Within r2SCAN+U, NiNaFr2F6 (I4/mmm) is found to have a sizes of spin moments (with spin-orbit coupling, Ni) of 0.93 μB and a net spin moment (with spin-orbit coupling) of 1.00 μB per formula unit.
Li3BiO(OH)4·2H2O (P-1) was studied in r2SCAN+rVV10, where its field gradient Vzz (Bi) equals -74.9 ×10²¹ V/m², its field gradient's asymmetry (Bi) equals 0.20, its quadrupole coupling size (Bi) equals 764 MHz and its highest NQR line (Bi) equals 127 MHz.
SrFePuO5 (C2/c) was studied in r2SCAN+U shifted to the HSE06 gap, where its refractive index at long wavelengths equals 2.07, its electronic permittivity equals 4.28, its refractive index at 589 nm equals 2.16, its birefringence at long wavelengths equals 0.057, its birefringence at 589 nm equals 0.104 and its onset of direct absorption at 1 per μm equals 2.82 eV.
TiInF4 (C2/c) was studied in r2SCAN+U, where its mean Bader basin volume (In) equals 26.2 Å³, its mean Bader basin volume (Ti) equals 8.1 Å³ and its mean Bader basin volume (F) equals 14.3 Å³.
Within DFT-r2SCAN, La2RhPtSi4 (Amm2) is found to have a net magnetic moment of 0.09 μB per atom.
Within r2SCAN+rVV10, VKS3 (P2_1/m) is found to have a nearest neighbours (V–S) of 2.07 Å and a nearest neighbours (K–S) of 3.22 Å.
Negative charge carriers (e⁻) in BaTa2O6 (barium metatantalate) (Pmma) was studied in r2SCAN + SOC, where its Seebeck coefficient at 900 K (doping 1e+18 per cm³) equals -668 μV/K, its Seebeck coefficient at 900 K (doping 1e+19 per cm³) equals -470 μV/K, its Seebeck coefficient at 900 K (doping 1e+20 per cm³) equals -273 μV/K and its Seebeck coefficient at 900 K (doping 1e+21 per cm³) equals -99 μV/K.
Within DFT-r2SCAN, Sn2CuCa (P2_1/m) is found to have a unscreened plasma energy of free electrons of 4.91 eV, a least unscreened plasma energy over polarisations of 2.46 eV, a lowest plasmon of 12.58 eV, a sunlight absorbed by an opaque piece of 44 %, a daylight through a 10 nm film of 25 % and a width of hyperbolic range of 0.00 eV.
VCeBr6 (C2/m) was studied in r2SCAN+U+rVV10, where its site moments (Ce) equals 0.40 μB and its site moments (V) equals 2.37 μB.
Within DFT-r2SCAN, ZnPd4V (P4/mmm) (remark: metallic, and in good metals electrons carry most of the heat) is found to have a bulk over shear modulus of 2.97, a longitudinal sound speed of 4.83 km/s, a transverse sound speed of 2.33 km/s, a mean sound speed of 2.62 km/s, a Debye temperature of 320 K and a minimum lattice thermal conductivity of 0.89 W/(m K).
Within DFT-r2SCAN, Sc4GeCSb (Cmcm) is found to have a resistivity times mean free path along worst axis of 29.3 ×10⁻¹⁶ Ω m².
Within DFT-r2SCAN, Pb2HfTiO6 (I4mm) is found to have an energy above hull of 26 meV/atom, a cohesive energy of 6.01 eV/atom, a density of 9.15 g/cm³ and a formation energy with spin-orbit coupling of -2.570 eV/atom.
Zn2NiLa5 (Pbam) was studied in DFT-r2SCAN, where its electrons per atom (filled shells, La 5d) equals 2.5, its band centre from the Fermi level (filled shells, La 5d) equals -1.31 eV, its electrons per atom (filled shells, La 4f) equals 0.2, its band centre from the Fermi level (filled shells, La 4f) equals -1.13 eV, its electrons per atom (filled shells, Ni 3d) equals 8.8 and its band centre from the Fermi level (filled shells, Ni 3d) equals -2.45 eV.
C18H30Ni2O24Zn (C2) was studied in DFT-HSE06, where its calculated band gap equals 4.50 eV.
amorphous Hf66Ta17Zr17 oxide was studied in r2SCAN+rVV10 (remark: a learned potential made the glass), where its density equals 8.43 g/cm³.
PrVO4 (I41/amd) (at 300 K) was studied in DFT-r2SCAN, where its cubic forces at classical thermal displacements percent of harmonic equals 14, its four phonon percent of heat carrying phonons scattering equals 7 and its tunnelling percent of conductivity equals 3.
Within DFT-r2SCAN, Sr2Pt3GaSi4 (P-4m2) is found to have an elastic constant (C11) of 183 GPa, an elastic constant (C12) of 64.8 GPa, an elastic constant (C13) of 92.3 GPa, an elastic constant (C33) of 186 GPa, an elastic constant (C44) of 46.7 GPa and an elastic constant (C66) of 30.6 GPa.
Within DFT-r2SCAN, NbSc2LiN4 (Fmm2) is found to have a formation energy of -1.66 eV per atom.
AlSc3N (Cmmm) was studied in DFT-PBEsol, where its elastic Debye temperature equals 595.9 K.
Within DFT-r2SCAN, RbYS2O8 (P-3) is found to have a field gradient Vzz (S) of -3.22 ×10²¹ V/m², a field gradient's asymmetry (S) of 0.00, a quadrupole coupling size (S) of 5.40 MHz and a highest NQR line (S) of 2.70 MHz.
Within DFT-r2SCAN, the cinnabar-type mercury selenide(10-12) surface is found to have a surface energy of 0.19 J/m².
Within DFT-r2SCAN, the 155Gd Mössbauer parameters of In2Ni4GdLa (Pmm2) is found to have an isomer shift against a source in SmPd3 (Gd) of 0.26 mm/s, a quadrupole coupling (Gd) of 2.44 mm/s, a field gradient Vzz (Gd) of 5.54 ×10²¹ V/m² and a field gradient's asymmetry (Gd) of 0.19.
Within DFT-r2SCAN, Ag2IrLa5 (Pbam) is found to have a volume of 30.3 Å³ per atom.
melilite-type CdSr2Ge2OS6 was studied in HSE06+D3, where its calculated band gap equals 3.73 eV. In the lab, it shows a band gap of 3.13 eV (powder, 295 K, diffuse reflectance).